Calculations on InAu4Ca5 in P4/mmm, #123 with r²SCAN yield a volume of 24.4 Å³/atom.
With HSEsol, we obtain for PtSrSiGe2 in Fmm2, #42 a volume of 19.2 Å³/atom.
Calculations on NaTlBr4 in Cmcm with r2SCAN+rVV10 yield a volume of 32.6 Å³/atom.
With r2SCAN+rVV10, we obtain for InLa4Sb2 in I-42d, #122 a volume of 32.9 Å³/atom.
Calculations on PdWHf2 in Cmmm, #65 with r2SCAN+D3(BJ) yield a volume of 17.9 Å³/atom.
Calculations on Au3Pt3Mg2 in Pmmm, #47 with r²SCAN yield a volume of 16.1 Å³/atom.
Calculations on Mo5Ti4Nb in P4/mmm, #123 with PET-OMat-S (machine-learned potential) yield a volume of 16.0 Å³/atom.
Calculations on MgTe in F-43m (-0.5% biaxial strain in the (110) plane) with PET-MAD-S 1.6 (machine-learned potential) yield a volume of 33.5 Å³/atom. Experimentally, unstrained MgTe (P63mc) has a volume of 33.00 Å³/atom (diffraction).
With r2SCAN+rVV10+SOC, we obtain for MoNb in Amm2, #38 a volume of 16.5 Å³/atom.
Calculations on InGa3As3N in Pm with r2SCAN+D3(BJ)-ATM yield a volume of 20.5 Å³/atom.
Calculations on Rb2AuCuSe2 in C2/m (-1% uniaxial strain along [001]) with GGA-PBEsol yield a volume of 33.3 Å³/atom.
Calculations on Al2GaAu7 in C2/c, #15 with r²SCAN yield a volume of 17.4 Å³/atom.
Calculations on Tl2BaPaF8 in I-4m2 with r²SCAN yield a volume of 19.1 Å³/atom.
With r²SCAN, we obtain for AuPd5Ge in P4/mmm, #123 a volume of 15.9 Å³/atom.
Calculations on Al3Pt4Sr2Ge in P-4m2, #115 with r²SCAN yield a volume of 19.7 Å³/atom.
With r²SCAN, we obtain for ZnAuCu2Y4 in R-3m, #166 a volume of 21.9 Å³/atom.
With r²SCAN, we obtain for Zn3Li in Pnma, #62 a volume of 14.0 Å³/atom.
With r²SCAN, we obtain for HgCu2Rb3F9 in P-3m1, #164 a volume of 15.0 Å³/atom.
Calculations on Pt3RhMn in Cmcm, #63 with r²SCAN yield a volume of 14.7 Å³/atom.
Calculations on Ga2Au2Pd in C2/m, #12 with r²SCAN yield a volume of 16.2 Å³/atom.
Calculations on InAlMn in Imma, #74 with HSE (remark: not the ground state) yield a volume of 21.1 Å³/atom.
Calculations on NiZnAl in Pmmm with r²SCAN yield a volume of 14.8 Å³/atom.
With MEAM (force field), we obtain for fct PtFe (+2% uniaxial strain along [100]) a volume of 13.4 Å³/atom. In experiments on unstrained PtFe (P4/mmm), the volume is 13.70 Å³/atom (diffraction).
Calculations on Sr2PbSiCl2 in C2/c with HSE yield a volume of 31.7 Å³/atom.
With r2SCAN-L, we obtain for PdV2 in P4/nmm, #129 (at 6 GPa) a volume of 13.6 Å³/atom.
With r²SCAN, we obtain for Sc7BCl12 in R3 a volume of 22.1 Å³/atom. Experimentally, Sc7BCl12 (R-3) has a volume of 21.75 Å³/atom (diffraction).
With r²SCAN, we obtain for Ag6MgSb in P4/mmm, #123 a volume of 18.4 Å³/atom.
Calculations on Sr2NBr in R-3m, #166 with r²SCAN yield a volume of 24.5 Å³/atom. Experimentally, it has a volume of 24.37 Å³/atom (diffraction).
Calculations on LiO in P-6m2 with MACE-MPA-0+D3(BJ) (machine-learned potential) yield a volume of 8.4 Å³/atom. Experiment gives LiO (P63/mmc) a volume of 8.37 Å³/atom (diffraction).
Calculations on CdPb5S3Te3 in P3m1, #156 with vdW-DF yield a volume of 32.2 Å³/atom.
Calculations on MnLa2BaS5 in I4/mcm, #140 (spins ferromagnetic) with r²SCAN yield a volume of 24.7 Å³/atom. Experiment gives MnLa2BaS5 (I4/mcm) a volume of 24.40 Å³/atom (diffraction).
With r²SCAN, we obtain for CoPTe in Pca2_1, #29 a volume of 16.7 Å³/atom.